Computed values

DFT (r2SCAN) gives filled skutterudite UFe4P12(110) (top layer a half layer of P, then P, from the bulk band edges) a surface ionization energy of 5.41 eV.
DFT (r2SCAN) gives F1 N1 Zr1 (P21/c, no. 14) an αe of 2.15, an Eb (electron polaron) of 164 meV, a m*_pol (electron) of 1.8 mₑ and a mean LO phonon frequency ωLO of 75 meV.
DFT (PBEsol) gives Co1 Ge1 La2 Si1 (Cm, no. 8) (-1.6% uniaxial strain along [100]) an average DOS within approximately ±0.2 eV of the Fermi level of 0.813 states/eV per atom, a strain-induced change in total energy of 1.361 meV per atom and a uniaxial stress σ (positive in tension) of -1.261 GPa.
r²SCAN+rVV10 gives a-Ti0.86La0.14O1.93 (remark: a learned potential made the glass) a harmonic specific heat at 500 K of 0.708 kJ/(kg K) and a harmonic specific heat at 600 K of 0.734 kJ/(kg K).
DFT (r2SCAN) predicts that Au1 Ga2 Ti1 (P4/mmm, no. 123) has a unit-cell edge length a of 4.066 Å, a c-axis lattice parameter of 3.843 Å, a ρ of 10.04 g/cm^3, a mean nearest-neighbor separation of 2.797 Å and an average distance from Ga to its 12 nearest neighbors of 2.823 Å.
DFT (r2SCAN) predicts that margarosanite (Ca2PbSi3O9) has a high-frequency dielectric constant ε∞ (r2SCAN) of 3.14.
DFT (r2SCAN) predicts that the (10-12) surface of Hf2SbN (P63/mmc) has a surface energy per unit area of 1.13 J/m².
r²SCAN+rVV10 predicts that Al1 In1 Se4 Zn1 (I-4, no. 82) (at 600 K) has a median phonon MFP for thermal transport of 43 nm, a thermal-conductivity-weighted median phonon group velocity of 2.1 km s⁻¹ and a median relaxation time τ of the heat carriers of 20 ps.
r²SCAN+rVV10 gives CaNbRh (P4/nmm) (remark: metallic, and in good metals electrons carry most of the heat) a Pugh ratio (K/G) of 2.34, a longitudinal sound velocity of 4.33 km s⁻¹, a shear sound velocity of 2.26 km s⁻¹, an average speed of sound of 2.53 km s⁻¹, a ΘD of 272 K and an amorphous limit of the lattice thermal conductivity of 0.64 W/m-K.
DFT (r2SCAN) gives Ag2 Ba1 F8 (I422, no. 97) a me* in the ab plane of 15 mₑ and an electron effective mass along the c axis of 5.0 mₑ.
DFT (r2SCAN) gives Al1 Ga6 Y2 (P-3m1, no. 164) an a-axis plasma energy of 5.1 eV and a ħω_p,c of 3.9 eV.
r²SCAN+U+rVV10 shifted to the HSE06 gap predicts that H2 I2 Ni1 (C2/m, no. 12) has a refractive index at 3° from [001] at a wavelength of 589 nm of 2.10, a refractive index at 589 nm for light polarized at 39° to a of 2.34 and a 589 nm refractive index along an indicatrix axis inclined at 39° to b of 2.38.
DFT (r2SCAN) predicts that Ag3 Au1 Ba2 Sn4 (P-4m2, no. 115) has a ρ of 7.89 g/cm^3.
HSE06+SOC gives holes in Ga2 Te4 Zn1 (P-42m, no. 111) a Seebeck coefficient (1e+18 cm⁻³ doping, 600 K) of 580 uV/K, a Seebeck coefficient (1e+19 cm⁻³ doping, 600 K) of 384 uV/K, a Seebeck coefficient (1e+20 cm⁻³ doping, 600 K) of 201 uV/K and a Seebeck coefficient (1e+21 cm⁻³ doping, 600 K) of 75 uV/K.
DFT (r2SCAN) predicts that K on top of CdS(0001) has a γ_int of -2.07 J/m².
DFT (r2SCAN) gives Y3SiS2 (Immm) a PDOS(EF) of yttrium 4d orbitals per eV per atom of Y of 0.41, a PDOS(EF) of silicon 3p orbitals per eV per atom of Si of 0.14 and a PDOS(EF) of sulfur 3p orbitals per eV per atom of S of 0.054.
r²SCAN+rVV10 predicts that Rb3AsS4 (I-43m) has a distance between the nearest arsenic and sulfur atoms of 2.19 Å and a distance between the nearest rubidium and sulfur atoms of 3.22 Å.
r²SCAN+SOC predicts that Hg1 Mg3 S2 Te2 (P3m1, no. 156) has a hole effective mass (harmonic mean over directions) of 0.236 mₑ.
HSE06+SOC gives the Si0.625Ge0.34375Sn0.03125/SiGe (Ge content 25%) heterojunction, (001) orientation, at the in-plane lattice constant of Si0.75Ge0.25 a conduction-band offset (second layer minus the first layer) of -0.060 eV, a valence-band offset (first layer minus the second layer) of 0.206 eV, a calculated band gap Eg of the first layer of 0.874 eV and a calculated band gap Eg of the second layer of 1.020 eV.
MACE-MPA-0 (machine-learned potential) gives Co4 Mg1 Zr1 (F-43m, no. 216) a volume per atom of 13.6 Å^3/atom.
DFT (r2SCAN) gives C1 Co2 Ge1 Y1 (Cmcm, no. 63) a calculated band gap Eg of 0.00 eV.
DFT (r2SCAN) gives Al1 Cs1 F6 K2 (P21/c, no. 14) an effective mass mn* for electrons 2° away from the a axis of 0.49 mₑ, an electron effective mass along a direction 2° from the reciprocal axis c* of 0.61 mₑ and a me* along b of 0.67 mₑ.
DFT (r2SCAN) gives As1 Cr1 Ti1 (Pnma, no. 62) a net magnetic moment μ of 0.00 μ_B/atom.
DFT (r2SCAN) gives Y2O2(CN2) (P63/mmc) an electron DOS effective mass of 0.85 mₑ, a 300 K effective density of conduction-band states NC of 2e+19 cm⁻³, an energy difference between the first and second conduction bands of 0.00 eV, a valence-band hole effective mass of 2.8 mₑ, a hole DOS effective mass of 7.0 mₑ and an effective DOS Nv (T = 300 K) of 4.6e+20 cm⁻³.
PET-OMat-S (machine-learned potential) predicts that Au1 Hf1 Mg1 Zn1 (F-43m, no. 216) has a lowest optical phonon frequency at Γ (imaginary shown as negative) of 93.74 cm^-1.
hybrid DFT (HSE06) gives CrRuO4 (Cmmm) a calculated band gap Eg of 0.00 eV.
r²SCAN+rVV10 predicts that Br2 Nb1 Se2 (C2/m, no. 12) (at 300 K) has a κL of 3.6 W/m-K, an isotope-pure lattice thermal conductivity (LTC) of 3.6 W/m-K, a polycrystalline lattice thermal conductivity (100 nm grain size) of 2.3 W/m-K, a phonon thermal diffusivity Dph of 2.4 mm²/s, a CV of 1.52 MJ/(m³ K) and a heat-capacity-weighted anharmonic linewidth (% of frequency) of 1.5.
HSE06+SOC predicts that holes in LaYZn2As2O2 (P4mm) has a largest ratio of power factor to scattering time at 300 K of 14 ×10¹⁰ W/(m K² s), a largest ratio of power factor to scattering time at 600 K of 41 ×10¹⁰ W/(m K² s) and a largest ratio of power factor to scattering time at 900 K of 66 ×10¹⁰ W/(m K² s).
DFT (r2SCAN) predicts that β-FeSO4 has a volume per atom of 11.8 Å^3/atom. When it is measured, the volume is 11.81 Å³/atom (293 K, diffraction).
DFT (r2SCAN) predicts that Pd4Ag3Bi (I4/mmm) has a ρλ figure of merit along the worst transport axis of 21.0 ×10⁻¹⁶ Ω m².
DFT (r2SCAN) gives Ca2 Ga2 Rh5 Sb1 (P4/mbm, no. 127) a plasma frequency of 3.46 eV, a vF,rms of 4.60 ×10⁵ m/s, a bulk resistivity × electron mean free path of 20.2 ×10⁻¹⁶ Ω m², a smallest intraband plasma frequency of 2.38 eV, a highest plasma frequency ωp in any direction of 4.95 eV and a ρλ product along the best axis of 10.1 ×10⁻¹⁶ Ω m².
DFT (r2SCAN) predicts that Ag1 K3 O2 (Pnnm, no. 58) has a hull distance of 15 meV per atom, an atomization energy per atom of 2.91 eV per atom and a ρ of 3.21 g/cm^3. Experiment gives Ag1 K3 O2 (P212121) a density of 3.45 g/cm³ (single crystal).